The element cesium has an electron affinity of 46 kJ/mol. The electron affinity of the titanium atom is 7.3 kJ/mol.